Mg7CuO8 [R-3m]; MACE-MPA-0 (machine-learned potential); mean atomic volume 10 A^3/atom
WBS4 [P2_1]; HSE06+D3; mean atomic volume 18 A^3/atom
Ca3HgF8 [Pm-3m]; DFT (LDA); mean atomic volume 13 A^3/atom
Al3NAs2 [Imm2]; MACE-MPA-0 (machine-learned potential) (remark: doubtful: it relaxed to a cell whose proportions differ from the given one's by over 8%); mean atomic volume 18 A^3/atom
LiTaI6 [C2/m]; PET-OMat-S+D3(BJ) (machine-learned potential); mean atomic volume 35 A^3/atom
CuAu2ZnAl [P2_1/m]; DFT (r2SCAN); mean atomic volume 15 A^3/atom
BaPtInSn2 [Imm2]; GAM; mean atomic volume 29 A^3/atom
CoRh2Se4 [Fd-3m]; DFT (r2SCAN); mean atomic volume 20 A^3/atom
Ag3Sb [Pmm2]; DFT (r2SCAN); mean atomic volume 20 A^3/atom [measured: volume 18.93 Å³/atom (diffraction)]
ordered Zr0.5Ti0.5Sb0.5As0.5 [P-3m1]; DFT (r2SCAN); mean atomic volume 21 A^3/atom
SrLaRu2Ge2 [P4mm]; PET-OMAD-S (machine-learned potential); mean atomic volume 22 A^3/atom
ordered Cs0.5K0.5ZnCl3 [C2/c]; r²SCAN+rVV10; mean atomic volume 31 A^3/atom
SrLaRh2Al4 [Amm2]; DFT (r2SCAN); mean atomic volume 21 A^3/atom
Y4Ru3 [I-43m]; DFT (r2SCAN); mean atomic volume 22 A^3/atom
AlGaTe3 [Cc], +1% (100) biaxial strain; PET-OMat-S (machine-learned potential); mean atomic volume 34 A^3/atom
CdSn2As2 [P2_1]; r²SCAN+rVV10; mean atomic volume 29 A^3/atom